Simulation summary

AgCdSe2Tl in P2/m
functional: HSE06 hybrid DFT
theoretical E_gap: 0.94 eV

cubic boron arsenide, +1.5% strain applied along the [111] axis
functional: SCAN
theoretical E_gap: 1.38 eV
measured: unstrained BAs (cubic (zinc blende), F-43m): band gap 1.82 eV (single crystal, 300 K, UV-visible absorption)

half-Heusler GeNiTi, 12 GPa
functional: GW (G0W0 from PBE)
theoretical E_gap: 1.05 eV

Be3GeLi2N4 in P-3m1
functional: r2SCAN meta-GGA
theoretical E_gap: 3.97 eV

CoSbSi in Pmn2_1, spin polarisation off
functional: r2SCAN meta-GGA
theoretical E_gap: 0.00 eV

cubic SrTiO3 in Pm-3m, at 4 GPa
functional: r2SCAN meta-GGA
theoretical E_gap: 2.27 eV
measured: SrTiO3 (perovskite, Pm-3m) at ambient pressure: band gap 3.25 eV (ellipsometry)

GeSi5(100) slab in Imm2, 5.8 Å thick hydrogen-passivated film
functional: HSE06@PBE
theoretical E_gap: 2.19 eV

Au5Na3Si2 in P-3m1
functional: r2SCAN meta-GGA
theoretical E_gap: 0.00 eV